Calculated properties

oldhamite (CaS), under 3 GPa
functional: PBE
average volume per atom: 22.2 Å³ per atom
observed: CaS (Fm-3m) at ambient pressure: volume = 23.03 Å³/atom (diffraction)

CdCl2 (R-3m), +1.2% biaxial strain in the (0001) plane
functional: PBE+D3(BJ)
average volume per atom: 25.1 Å³ per atom
observed: unstrained CdCl2 (R-3m): volume = 24.94 Å³/atom (diffraction)

marcasite-type FeSe2 (Pnnm)
functional: PBEsol
average volume per atom: 15.9 Å³ per atom
observed: volume = 16.52 Å³/atom (198 K, diffraction)

CsAlSi (P4/nmm)
functional: r2SCAN
average volume per atom: 29.2 Å³ per atom

elpasolite K2LiGaF6 (#225)
functional: PBE
average volume per atom: 13.3 Å³ per atom

Ba2MgF6 (#225)
functional: r2SCAN0
average volume per atom: 14.6 Å³ per atom

CsSnCl3 (#62), treated as non-magnetic
functional: r2SCAN+rVV10
average volume per atom: 33.4 Å³ per atom
observed: CsSnCl3 (Pm-3m): volume = 33.35 Å³/atom (diffraction)

tetragonal LaC2 (#139)
functional: r2SCAN
average volume per atom: 17.1 Å³ per atom
observed: volume = 16.95 Å³/atom (diffraction)

tetragonal CaC2, under 20 GPa
functional: r2SCAN
average volume per atom: 12.9 Å³ per atom
observed: CaC2 (P-1) at ambient pressure: volume = 16.32 Å³/atom (diffraction)

β′-MgAg, +2.4% equibiaxial strain in (110)
functional: EAM (force field)
average volume per atom: 20.2 Å³ per atom
observed: unstrained MgAg (Pm-3m): volume = 17.64 Å³/atom (diffraction)

RbNaHfO3 (#63)
functional: r2SCAN+rVV10
average volume per atom: 16.3 Å³ per atom

MgIn2Te4 (I-4)
functional: r2SCAN
average volume per atom: 36.2 Å³ per atom